Calculated properties

* Ca6SiGeO2 (Imm2, no. 44), pressure: 2 GPa: hybrid DFT (HSE06) theoretical electronic band gap 0.54 eV [observed: Ca6SiGeO2 (alloy, Pnma) at ambient pressure: band gap = 0.84 eV (diffuse reflectance)]
* Ti4GeC2P (P-6m2), +1% uniaxial strain along [11-20], other dimensions held: DFT (r2SCAN) theoretical electronic band gap 0.00 eV